As measured, Sr3P2O8 (R-3m, hexagonal axes, 39 atoms per cell, diffraction) is found to have a unit cell volume of 497.8 Å³.
As measured, C8H8Br2CoN2S2 (C2/c, 92 atoms per cell, 293 K, diffraction) is found to have a unit cell volume of 1246 Å³.
As measured, GdZn3P3 (P63/mmc, 14 atoms per cell, single crystal, 295 K, single-crystal X-ray diffraction) is found to have a unit cell volume of 277 Å³.
Pd2HfAl (L2_1, Fm-3m, Z = 4, polycrystal, powder XRD Rietveld) was studied experimentally, and its unit cell volume equals 258.5 Å³.
As measured, Ta2N (trigonal, P-31m, Z = 3) is found to have a unit cell volume of 117.6 Å³.
As measured, HoNi4Au (MgSnCu4 type, F-43m, 24 atoms per cell, X-ray powder diffraction) is found to have a unit cell volume of 342.9 Å³.
As measured, TiBi2 (Fddd, Z = 16, single crystal, 298 K, single-crystal X-ray diffraction) is found to have a unit cell volume of 1159 Å³.
As measured, MnS (wurtzite, P63mc, 4 atoms per cell) is found to have a unit cell volume of 88.21 Å³.